First-principles data

IrSi3As3 in Cm; HSE06; calculated band gap 1.56 eV [experiment: band gap 1.2 eV (powder, diffuse reflectance)]
ZrGeF6 in R3; HSE06; calculated band gap 6.27 eV
ordered PbS0.25Se0.75 in P4/mmm, (110) surface, 6.0 Å film; HSE06; calculated band gap 1.89 eV
antimony oxybromide in Cmcm; r²SCAN+D4; calculated band gap 1.08 eV
cubic zinc sulfide, +1% biaxial strain in the (001) plane; HSE06@PBE; calculated band gap 3.32 eV [experiment: unstrained ZnS (zincblende, F-43m): band gap 3.54 eV (300 K, direct)]
germanium monohydride in P63mc; HSE06; calculated band gap 1.78 eV
SrAlSiH in P-3m1; HSE06; calculated band gap 0.72 eV [experiment: SrAlSiH (P3m1): band gap 0.63 eV (powder, optical absorption)]
Sr3Tm2O6 in R-3c; HSE06 (remark: 4f levels left out); calculated band gap 5.19 eV
alpha-alane (aluminum hydride), at 20 GPa; revPBE+D3(BJ); calculated band gap 2.85 eV [experiment: AlH3 (R-3c) at ambient pressure: optical gap 3.72 eV (powder, UV-vis diffuse reflectance absorption edge)]
RbKTe in F-43m; GW (G0W0 from PBE); calculated band gap 3.60 eV
Ca7Mg6 in P6/mmm; r2SCAN; calculated band gap 0.00 eV
ordered In0.5Ga0.5As in P3m1, on the lattice of InGaSb2; RPBE; calculated band gap 0.00 eV [experiment: In0.5Ga0.5As (alloy): band gap 0.8 eV (polycrystal, 100 K, direct, n = 5e16 to 2.5e18 cm-3, photoconductivity)]
CuVS2 in P63mc; HSE06; calculated band gap 1.31 eV
aluminum orthoborate in C2/m; r2SCAN; calculated band gap 6.95 eV
RbMnCl4 in R-3; r2SCAN; calculated band gap 1.43 eV
ordered Sc0.5In0.5N in P4/mmm, 1 + 1 superlattice; HSE03; calculated band gap 1.48 eV
K2HgSnSe4 in I-42m; HSE06; calculated band gap 2.44 eV [experiment: K2HgSnSe4 (tetragonal): band gap 2.01 eV]
SrGaSiH in P3m1, +2% biaxial strain in the (0001) plane, other dimensions held; PBE0@PBE; calculated band gap 1.33 eV
ordered Mg0.5Zn0.5O in P3m1, +1.5% biaxial strain in the (0001) plane; HSE06@PBE; calculated band gap 3.57 eV [experiment: Mg0.5Zn0.5O (alloy): band gap 4.5 eV (film, metastable solid solution)]
YTh6Au3 in P63mc; r2SCAN; calculated band gap 0.00 eV
ZnInAlS4 in I-4; an optimally tuned hybrid with spin-orbit coupling; calculated band gap 3.96 eV
Y2Ni2Ga in Immm; r2SCAN; calculated band gap 0.00 eV
Li2MgSnS4 in I-4, start: r²SCAN; GW (G0W0 from r²SCAN); calculated band gap 4.44 eV
Ge2TeI2 in R-3m; HSE06; calculated band gap 1.64 eV
Rb2AuBrF8 in Immm; G0W0 with spin-orbit coupling; calculated band gap 6.26 eV
Ga2AlBN4 in P-42m, +2.25% biaxial strain in the (001) plane, other dimensions held; PBE; calculated band gap 2.73 eV
GeAs2Te4 in R-3m; r²SCAN+rVV10; calculated band gap 0.00 eV
TmPtSb in F-43m; HSE06 (remark: 4f levels left out); calculated band gap 0.67 eV
CoZnGe in P4/nmm; r2SCAN; calculated band gap 0.00 eV
γ-copper(I) bromide; PBE0; calculated band gap 2.10 eV [experiment: band gap 3.08 eV (γ, cubic, direct, at low temperature)]
Er2Ti2ReSi3 in I4/m; r2SCAN (remark: 4f levels left out); calculated band gap 0.00 eV
TiTaCo6 in P-6m2; PBEsol; calculated band gap 0.00 eV